At the r2SCAN level, ThCr2Si2-type BaPd2As2 shows an atomic volume of 21.3 Å^3/atom.
At the r²SCAN+rVV10 level, Tl2SrSnCl6 (space group R3, #146) shows an atomic volume of 31.4 Å^3/atom.
According to PBEsol, Ta5Ag3 (space group C2/m, #12) (+0.8% biaxial strain in the (010) plane) has an atomic volume of 17.5 Å^3/atom.
According to r2SCAN, Ruddlesden-Popper SrSm2Al2O7 has an atomic volume of 11.4 Å^3/atom.
At the r²SCAN+rVV10 level, CsCe2S6 (space group Amm2) shows an atomic volume of 27.9 Å^3/atom.
According to r2SCAN, CuTi8N4 (space group C2/m) has an atomic volume of 12.4 Å^3/atom.
According to r2SCAN, LaScNi2Ga2 (space group P-3m1, #164) has an atomic volume of 18.4 Å^3/atom.
At the MACE-MPA-0 (machine-learned potential) level, Mo2Ir3Au3 (space group Pmmn, #59) shows an atomic volume of 15.9 Å^3/atom.
According to PET-OMat-S (machine-learned potential), La2CuGa (space group Pmm2, #25) has an atomic volume of 24.9 Å^3/atom.
At the GFN1-xTB (tight binding) level, CSi2 (space group I41/amd, #141) shows an atomic volume of 14.4 Å^3/atom.
At the r2SCAN level, K3TlBr4 (space group Pm-3m, #221) shows an atomic volume of 36.4 Å^3/atom.
At the r2SCAN level, YHfCu2 (space group P4/mmm, #123) shows an atomic volume of 18.7 Å^3/atom.
According to SevenNet-l3i5 (machine-learned potential), AgAuC2O6 (space group R-3) (1 + 1 superlattice) has an atomic volume of 12.4 Å^3/atom.
At the r2SCAN level, VRh5Zn4 (space group P4/mmm, #123) shows an atomic volume of 13.3 Å^3/atom.
According to LDA, Zr2InAl (space group P4/mmm, #123) (-1% biaxial strain in the (100) plane) has an atomic volume of 19.2 Å^3/atom.
According to PBEsol, fergusonite LaNbO4 (space group C2/c, #15) (+2% biaxial strain in the (010) plane) has an atomic volume of 13.9 Å^3/atom. In experiments on unstrained LaNbO4 (C2/c), the volume is 13.95 Å³/atom (diffraction).